Calculated properties

crystal; space group; case; method; remark; result; expt.
Cd1 Pt1 Sm4; F-43m; -; r2SCAN; -; "theoretical density 8.93 g/cm³; energy above the lowest-energy combination of other phases -32 meV/atom; total DOS at the Fermi energy 0.74 per eV per atom"; -
Li2 O4 W1; I-42d; -; PBE; -; total magnetic moment per atom 0.0 Bohr magnetons per atom; -
PbGaO(BO3); Pnma; -; r2SCAN; -; cell volume per atom 12 Å³/atom; volume 12.14 Å³/atom (299 K, diffraction)
α-LiAlO2; -; -; PBEsol; -; "lowest ω_opt(Γ) (< 0 if imaginary) 256.6 1/cm; mean high-frequency relative permittivity 3.113; orientation-averaged phonon thermal conductivity at room temperature 24.19 W m-1 K-1; κ_lat ⊥ c at room temperature 31.24 W m-1 K-1; lattice contribution to the c-axis thermal conductivity at room temperature 10.08 W m-1 K-1; directionally averaged lattice thermal conductivity at room temperature without isotope scattering 25.20 W m-1 K-1"; LiAlO2 (P41212): thermal conductivity 13.5 W/(m K) (300 K, experimental value quoted from Ortiz et al.)
N3 Nb1 Ta2; R32; ε_biax = +1.2% in the (0001) plane; PBEsol; -; lowest ω_opt(Γ) (< 0 if imaginary) 210.6 1/cm; -
Ba1 Nd1 O6 Ru2; P4/mmm; -; PBE; -; "theoretical density 7.55 g/cm³; energy above the lowest-energy combination of other phases 137 meV/atom; total DOS at the Fermi energy 0.31 per eV per atom"; -
AsB3N4; P-43m; -; PET-OMat-S (machine-learned potential); -; enthalpy of formation 0.0 eV/atom; -
zincite (ZnO); -; ε_biax = +1.5% in the (0001) plane; PBEsol; -; calculated energy gap 0.7 eV; unstrained ZnO (wurtzite, P63mc): band gap 3.37 eV (bulk)
NiAs-type ScTe; -; -; PBEsol; without LO-TO splitting; highest optical phonon frequency at Γ 229 1/cm; -
Fr2TiSi3O9; P63/m; -; r²SCANh; -; cell volume per atom 15 Å³/atom; -
H6 Li4 Mn1; Im-3m; -; r2SCAN; -; "theoretical density 1.48 g/cm³; energy above the lowest-energy combination of other phases 43 meV/atom; E_coh 2.46 eV/atom"; -
Hf1 Pd1 S2; Pnma; -; r2SCAN; -; "elastic shear modulus 45 GPa; elastic modulus (E) 118 GPa"; -
cubic BAs; F-43m; +0.8% biaxial strain in the (111) plane; MS2; -; CBM effective mass 0.30 m_0; -
Mn1 Ni1; Pnma; -; r2SCAN; -; energy of the lowest non-ferromagnetic order relative to the ferromagnetic state -174 meV per magnetic atom; -
RuIr; P4/mmm; -; r2SCAN; -; "phonon contribution to the basal-plane electrical resistivity at room temperature 6.515 micro-ohm cm; e-ph resistivity at room temperature (I ∥ c) 6.493 micro-ohm cm; electron-phonon coupling strength λ 0.540; electronic mean free path ℓ at room temperature 6.686 nm"; -
Bi1 Ca1 Te2; P4/mmm; -; PBEsol with the coupling to phonons; -; Sommerfeld coefficient 6.24 mJ/(mol K²); -
Co8 Ta1; I4/mmm; -; r2SCAN; -; "theoretical density 10.57 g/cm³; energy above the lowest-energy combination of other phases 84 meV/atom; E_coh 5.05 eV/atom; total DOS at the Fermi energy 0.94 per eV per atom"; -
Lu2 Ni3 Zn14; R-3m; -; a learned potential, quasi-harmonic to first order, on a structure that the potential relaxed and DFT didn't; -; αc (300 K, MLIP) 17.0 ppm/°C; -
chalcopyrite AgGaSe2; I-42d; -; r2SCAN; -; cell volume per atom 25 Å³/atom; volume 24.26 Å³/atom (diffraction)
CsCl-type CuPd; -; -; EAM (force field); -; "C11 126.6 GPa; C12 146.1 GPa; C44 80.21 GPa"; -
Be3AlN3; R3m; -; r2SCAN; -; total magnetic moment per atom 0.0 Bohr magnetons per atom; -
Al1 P2 Sc1; P3m1; -; PBEsol; -; "C13 60.79 GPa; C33 102.0 GPa; C44 8.39 GPa; polycrystalline Poisson's ratio ν (Hill average) 0.405; longitudinal wave velocity of the polycrystalline aggregate 6.198 km/s; transverse acoustic velocity vT in polycrystalline form 2.480 km/s"; -
C1 Y2; R-3m; +3% [0001] uniaxial strain; PET-OMat-S (machine-learned potential); -; "energy relative to the unstrained structure 4.704 meV/atom; uniaxial tensile stress (negative in compression) 2.162 GPa"; -
Be2 Ge2 Sc1; P-3m1; -; r2SCAN; -; cell volume per atom 16 Å³/atom; -
Au1 S2 Sm1; R-3m; -; r2SCAN; -; "theoretical density 6.01 g/cm³; energy above the lowest-energy combination of other phases 75 meV/atom"; -
half-Heusler ZrCoSb; F-43m; -; GW (G0W0@PBE); -; calculated Eg (direct) 2.006 eV; -
Ge2 H1 K1; P3m1; -; HSE06; -; calculated energy gap 1.2 eV; -
F4 Mg1 Rb2; Fd-3m; -; r2SCAN; -; "theoretical density 3.32 g/cm³; energy above the lowest-energy combination of other phases 169 meV/atom; E_coh 4.16 eV/atom"; -
As1 Ba1 Na1; P4/nmm; -; r2SCAN; -; cell volume per atom 30 Å³/atom; -
Cs2 O4 W1; Pnma; -; r2SCAN; without LO-TO splitting; highest optical phonon frequency at Γ 938 1/cm; -
As2 Ba1 Cu1 Sm1; P6_3mc; temperature: 300; Boltzmann equation in PET-OMat, on a structure that the potential relaxed and DFT didn't; -; "relative coherence contribution to the lattice thermal conductivity at room temperature (BTE, machine-learned potential) 6 %; τ_4ph⁻¹/τ_tot⁻¹ for heat-carrying phonons at room temperature (machine-learned potential, Boltzmann equation) 8 %; Λ50 at room temperature (phonon BTE, MLIP) 13.5 nm"; -
hexagonal MoP; -; -; r2SCAN; -; enthalpy of formation -0.7 eV/atom; -